## In3GaSn2 [Cmmm, No. 65]
r²SCAN results
cell volume per atom: 26.7 Å3/atom

## MoO3 [Pc, No. 7]
r2SCAN+U results
cell volume per atom: 14.6 Å3/atom
experimental value: MoO3 (Pnma): volume = 12.68 Å³/atom (293 K, diffraction)

## Li3Ni10Mn2O16 [P2221, No. 17]
r2SCAN+U results
cell volume per atom: 9.1 Å3/atom

## Gd2Sc2Si2C [I4/mmm, No. 139]
r²SCAN results
cell volume per atom: 20.9 Å3/atom

## Sc4P3S [Cmmm]
HSE06 results
cell volume per atom: 18.4 Å3/atom

## PdNbO4 [P2/c, No. 13]
r²SCAN results
cell volume per atom: 11.7 Å3/atom

## Co5B2 [C2/c, No. 15]
PBEsol results
cell volume per atom: 8.9 Å3/atom

## Li5PS [P4/mmm, No. 123], +1.6% uniaxial strain along [001]
PET-MAD-S 1.6+D3(BJ) (machine-learned potential) results
cell volume per atom: 13.8 Å3/atom

## AgPu(PO4)2 [P-1]
r2SCAN+U results
cell volume per atom: 14.7 Å3/atom

## LiTl3Ce2S6 [C2/m, No. 12]
r2SCAN+rVV10 results
cell volume per atom: 25.7 Å3/atom

## KAg2BiCl6 [R-3, No. 148]
PBEsol+D3(BJ) results
cell volume per atom: 27.8 Å3/atom

## PuAgSn [P63/mmc]
r²SCAN results
cell volume per atom: 23.6 Å3/atom

## Hf4RhIn [P4/mmm, No. 123]
PET-OMAD-S (machine-learned potential) results
cell volume per atom: 20.0 Å3/atom

## diamond-cubic Ge
r²SCAN results
cell volume per atom: 22.8 Å3/atom
experimental value: volume = 22.63 Å³/atom (298 K, diffraction)

## Rb2PbSb2 [Ibam, No. 72]
PET-OMat-S (machine-learned potential) results
cell volume per atom: 46.6 Å3/atom

## Nb4Cr2Al3C3 [C2/c, No. 15]
r²SCAN results
cell volume per atom: 13.6 Å3/atom

## Ta2ZnAl [Amm2]
SevenNet-0 (machine-learned potential) results
remark: doubtful: it relaxed to a cell whose proportions differ from the given one's by over 8%
cell volume per atom: 16.5 Å3/atom

## BeAlBO4 [Pnma, No. 62]
r²SCAN results
cell volume per atom: 7.3 Å3/atom

## Pb4Sn4S2Te3Se3 [P2/m, No. 10]
PET-MAD-S 1.6 (machine-learned potential) results
cell volume per atom: 29.8 Å3/atom

## BaOsF6 [R-3m, No. 166], at 10 GPa
r2SCAN+D3(BJ)-ATM results
cell volume per atom: 13.0 Å3/atom

## NiAs-type TiTe [P63/mmc]
optB86b-vdW results
cell volume per atom: 21.0 Å3/atom
experimental value: volume = 20.34 Å³/atom (diffraction)

## Nb3VTe6 [P6322, No. 182]
r2SCAN+rVV10 results
cell volume per atom: 24.7 Å3/atom

## Rb2KMn3Br9 [R-3m, No. 166]
r2SCAN+U+rVV10 results
cell volume per atom: 30.3 Å3/atom

## Lu0.25Gd1.75O3 [Ia-3], random alloy
r²SCAN results
cell volume per atom: 15.5 Å3/atom

## Hf2MnIr [I4/mmm, No. 139]
r²SCAN results
cell volume per atom: 16.5 Å3/atom

## NbMoAgAl5 [Pmm2]
r2SCAN+SOC results
cell volume per atom: 15.6 Å3/atom

## Ti2NbGe2 [P4/mbm]
r²SCAN results
cell volume per atom: 16.1 Å3/atom

## monticellite (CaMgSiO4)
rev-vdW-DF2 results
cell volume per atom: 12.2 Å3/atom
experimental value: volume = 12.20 Å³/atom (diffraction)

## MnCr8Hf7F48 [P-1, No. 2]
r2SCAN+U results
cell volume per atom: 15.2 Å3/atom

## CdHg2SeTe2 [I-4m2, No. 119]
PBEsol results
cell volume per atom: 32.6 Å3/atom

## wurtzite BeS [P63mc], +1.5% biaxial strain in the (11-20) plane
PBEsol results
cell volume per atom: 14.5 Å3/atom

## In3AlSb2As2 [C2, No. 5]
r²SCAN results
cell volume per atom: 30.1 Å3/atom